DFT results

compound; space group; case; measured; method; remark; result
CuNiSbS3; P212121; -; -; DFT (r2SCAN); -; "3d-projected electron count per Cu site in the occupied bands 9.7; normalized first moment of the occupied Cu 3d projected density of states about the VBM -2.16 eV; 3d-projected electron count per Ni site in the occupied bands 8.7; normalized first moment of the occupied Ni 3d projected density of states about the VBM -1.83 eV; 5s-projected electron count per Sb site in the occupied bands 1.8; normalized first moment of the occupied Sb 5s projected density of states about the VBM -8.86 eV"
HfNbBN; #160; -; -; GAM; -; computed band gap 0.00 eV
Ta4C3N; #221; (210) facet, TaC (out of Ta2CN) termination above Ta2C2; -; DFT (r2SCAN); -; work function Φ 3.92 eV
Hf5Se4; I4/m; -; -; hybrid DFT (HSE06); -; formation energy -1.05 eV/atom
manganese aluminum boride MAB phase; -; +3% biaxial strain in the (001) plane; unstrained Mn2AlB2 (Cmmm): band gap = 0 eV (metallic, no gap); hybrid DFT (HSE06); doubtful: it relaxed to a cell whose proportions differ from the given one's by over 8%; computed band gap 0.00 eV
Cd5MnCl12; C2/m; -; -; r2SCAN+U+rVV10; -; formation energy -1.40 eV/atom
Sc3Hf3MnTeSe; #174; -; -; MACE-MPA-0 (machine-learned potential); -; "VRH shear modulus G 36.80 GPa; modulus of elasticity (Hill average) 95.41 GPa; largest normal-mode wavenumber at the simulation cell's Brillouin-zone center 186.6 1/cm; enthalpy of mixing ΔH_mix from the P-62m end members Sc3Hf3MnTe2 and Sc3Hf3MnSe2 10.43 meV atom⁻¹; ν (Hill average) 0.296; aggregate compressional wave velocity VP 3.903 km/s"
F-43m AlP(110) on F-43m ZnSe(110); -; -; -; r2SCAN+rVV10 with HSE06 band edges; this method missed its lab check; CBO (film relative to the substrate) -0.27 eV
HfZr2C3; P-3m1; -; -; DFT (r2SCAN); -; "C_abs/V of a small sphere in water (400–700 nm) 16 μm²/μm³; C_abs/V of a small sphere in water (700–1350 nm) 6.6 μm²/μm³"
La3Se4; I-43d; -; Debye temperature = 201 K (calorimetric, low-temperature heat capacity); optB88-vdW; -; "longitudinal acoustic velocity (vL) 4.03 km/s; transverse sound velocity 2.07 km/s; Debye temp. 230 K"
Pt9ZnIn2; #123; Ga-for-In substitution, 1 in 4; -; DFT (PBEsol); -; DOS within ~0.4 eV of EF 0.699 states/eV per atom
InGaAlN3; #25; -; -; DFT (r2SCAN); -; hole effective mass (harmonic mean over directions) 0.839 mₑ